When tetragonal Ta5Sb4 (No. 87) is calculated with r2SCAN, the a-axis resistivity at 300 K is 52 μΩ-cm and the ρ (I ∥ c) at 300 K is 38 μΩ-cm.

We ran r2SCAN+U and HSE06 on triclinic FeTiO3 (No. 1) and found that its maximum polar-mode LO frequency ωLO is 777 cm⁻¹.

When rhombohedral CaScMg2Pd4 (No. 166) is calculated with r2SCAN, the resistivity–mean free path product along the worst axis is 13.4 ×10⁻¹⁶ Ω m².

When Hf2Zr2S5Se3 (Pm) is calculated with rev-vdW-DF2, the volume is 23.3 Å³/atom.

When a Hf2Cu/β-Ga2O3(010) Schottky junction is calculated with r2SCAN with HSE06 band edges (remark: this method failed its lab check), the φBn is 0.16 eV and the φBp is 4.03 eV.

We ran r2SCAN+rVV10 with HSE06 band edges on Pm-3m SrTiO3(110) on P-4m2 HgCdTe2(100) [zincblende (110)] and found that its VBO (SrTiO3 relative to HgCdTe2) is -2.51 eV and its CBO (SrTiO3 relative to HgCdTe2) is 0.39 eV.

We ran r2SCAN+rVV10 on orthorhombic SrAg2SnSe4 (No. 23) and found that its crystal density is 5.79 g cm⁻³, its signed distance to the hull of all other phases (positive above) is 10 meV/atom and its cohesion energy is 3.62 eV per atom.

When LiCaPuF8 (C2) is calculated with r2SCAN+U, the E above hull is 50 meV/atom and the crystal density is 5.14 g cm⁻³.

We ran r2SCAN on monoclinic Ti2TaC2 (No. 15) and found that its calculated VBM–CBM gap is 0.00 eV.

When hexagonal TiRhSi (No. 189) is calculated with r2SCAN, the optical reflectivity R at 450 nm is 51 %, the optical reflectivity R at 550 nm is 49 %, the optical reflectivity R at 633 nm is 54 % and the optical reflectivity R at 650 nm is 55 %.

We ran r2SCAN+rVV10 with HSE06 band edges on Cl on the S site in beta-GaS (No. 194) and found that its zero-phonon line energy E_ZPL for capture of a hole by the defect with charge 0 is 1.63 eV, its reorganization energy for hole capture by the q = 0 defect is 0.60 eV, its mean phonon energy ħω for hole capture at q = 0 is 21 meV, its lower-bound Huang-Rhys factor for capture of a hole by the defect with charge 0 is 28.2, its classical NMP hole-capture barrier (initial charge state 0) is 0.44 eV and its peak photon energy emitted if hole capture by the 0 charge state is radiative is 1.03 eV.

When 1T-PdTe2 is calculated with r2SCAN+rVV10, the frequency-pressure slope of the highest phonon mode is 2.5 cm-1/GPa, the −∂ln ν/∂ln V for the topmost phonon mode is 0.79 and the modulus of volume elasticity is 59 GPa. In experiments on PdTe2 (P-3m1), the bulk modulus is 59 GPa (trigonal layered CdI2-type, powder, 300 K, high-pressure XRD).